r2SCAN+U predicts that TlCeCr₂O₈ (space group #12) has an EFG Vzz (Tl) of -10.4 ×10²¹ V/m², a η of the EFG at Tl of 0.17, an EFG Vzz (Cr) of -1.68 ×10²¹ V/m², a η of the EFG at Cr of 0.86, a Cr quadrupolar coupling constant CQ (absolute value) of 6.09 MHz and a maximum chromium nuclear quadrupole resonance (NQR) frequency of 3.40 MHz.

r2SCAN gives the Ti₃Ag₇C₂(0001) surface (space group #164) a surface energy per unit area of 0.87 J/m^2.

r2SCAN+U shifted to the HSE06 gap predicts that BiNi2ScO6 (space group R3) has a calculated absorption edge offset above Eg of 0.29 eV, a direct absorption edge (α = 10 μm⁻¹) of 3.19 eV, an α_direct at λ = 589 nm of 0.00 per μm and a theoretical maximum power conversion efficiency of a 0.5 μm thick solar cell from direct absorption of 8.4 %.

rMS-RPBEl predicts that Ti₆NiS₂ (space group #189) has a mean density of states in a window of roughly ±0.2 eV centred on EF of 0.507 states/eV per atom.

r2SCAN+rVV10 predicts that LiErIn₂Cl₆ (space group #14) (remark: 4f levels left out) has an energy above the convex hull of 12 meV atom⁻¹ and a theoretical density of 3.98 g cm⁻³.

r2SCAN with HSE06 band edges predicts that the TaSn₂–4H-SiC(0001) interface (remark: this method failed its lab check) has an n-type barrier height of 0.61 eV and a p-type barrier height of 2.53 eV.

rev-vdW-DF2 gives LiGaS2 (space group I-42d) a softest optical mode frequency at q = 0 (negative if unstable) of 100.2 cm-1.

r2SCAN predicts that Li₂Sr₂Nb₄O₁₃ (space group #139) has an energy above the convex hull of 24 meV atom⁻¹, a cohesive energy of 6.30 eV atom⁻¹ and a theoretical density of 4.82 g cm⁻³.

r2SCAN predicts that CaGa₂O₄ (calcium gallate) (space group #57) has an EFG Vzz (Ca) of 2.26 ×10²¹ V/m², a η of the EFG at Ca of 0.48, a Ca quadrupolar coupling constant CQ (absolute value) of 2.23 MHz, a maximum calcium nuclear quadrupole resonance (NQR) frequency of 0.466 MHz, an EFG Vzz (Ga) of 11.5 ×10²¹ V/m² and a η of the EFG at Ga of 0.34.

r2SCAN predicts that Sr₂Pt₄AgIn₃ (space group #115) (remark: metallic, and in good metals electrons carry most of the heat) has a ratio of bulk modulus to shear modulus of 4.14, a longitudinal sound velocity of 3.38 km s⁻¹, a transverse speed of sound of 1.45 km s⁻¹, a Debye-averaged speed of sound of 1.63 km s⁻¹, a Debye temperature (ΘD) of 173 K and a κ_min of 0.44 W/m-K.

r2SCAN+U predicts that CoPtTeO₆ (space group #102) has a Te–O nearest-neighbor distance of 1.94 Å, a Pt–O nearest-neighbor distance of 2.00 Å and a Co–O nearest-neighbor distance of 2.02 Å.

HSE06+SOC gives conduction-band electrons in CsK₂Sc(PO₄)₂ (space group #164) a maximum PF/τ at 300 K of 4.6 ×10¹⁰ W/(m K² s), a maximum PF/τ at 600 K of 14 ×10¹⁰ W/(m K² s) and a maximum PF/τ at 900 K of 26 ×10¹⁰ W/(m K² s).

HSE06 predicts that HfTe₃O₈ (space group #206) has an average volume per atom of 15.6 Å3/atom. Experiment gives HfTe3O8 (Ia-3) a volume of 14.99 Å³/atom (diffraction).

r2SCAN predicts that Na₂Bi₂O₂SSe (space group #99) (-0.75% uniaxial strain along [001]) has an average volume per atom of 19.1 Å3/atom.

HSE06 predicts that wurtzite lithium bromide has a calculated min. direct gap of 6.15 eV, a bandgap calculated with spin–orbit coupling (SOC) of 5.99 eV and a calculated spin-orbit-corrected direct band-gap energy of 5.99 eV. When LiBr (rock salt, Fm-3m) is measured, the band gap is 7.6 eV (mostly low-temperature values).

DD-RSH-CAM predicts that BaAgSeF (space group #129) has a calculated band gap Eg of 2.82 eV.

r2SCAN+U gives BaVSi2O7 (space group Cmcm) a Si–O nearest-neighbor distance of 1.60 Å, a V–O nearest-neighbor distance of 1.60 Å and a Ba–O nearest-neighbor distance of 2.75 Å.

r2SCAN predicts that ordered Ga₁.₅Al₀.₅O₃ (space group #148) has a mean αL (1300 K) of 9.1 ×10⁻⁶ K⁻¹.

r2SCAN+rVV10 gives Pm-3m Ti3AlN(100) on Fm-3m MgO(100), fit 2 a minimum atom–atom distance between film and substrate of 2.33 Å and an interface dipole potential step ΔV of 2.04 eV.

r2SCAN gives ZrFe₄Ge₆ (space group #121) (remark: The state that began with all its spins parallel has lost its moments, and lies 16 meV per spin above this order in r2SCAN, which is far less than parallel spins do in the model. So its spins don't follow the model, and none of these values can be relied on) an AFM–PM transition temperature TN of 142 K, a mean-field estimate of the ordering temperature of 270 K, a Weiss temperature of -1020 K, a width of the magnon spectrum of 180 meV and a maximum magnon velocity of 95 km s⁻¹.

r2SCAN gives CoIr₅ (space group #65) a Co–Ir nearest-neighbor distance of 2.66 Å and an Ir–Ir nearest-neighbor distance of 2.67 Å.

HSE06 predicts that double perovskite calcium magnesium tungstate has a calculated band gap Eg of 4.94 eV.

r2SCAN gives CaLa₂Pt (space group #63) an ε2^inter(3 eV) of 5.5 and an ε2^inter(5 eV) of 6.5.

r2SCAN predicts that Ca₂MgIn₆ (space group #164) has a spectral reflectance R(λ) at 450 nm of 71 %, a spectral reflectance R(λ) at 550 nm of 70 %, a spectral reflectance R(λ) at 633 nm of 70 % and a spectral reflectance R(λ) at 650 nm of 69 %.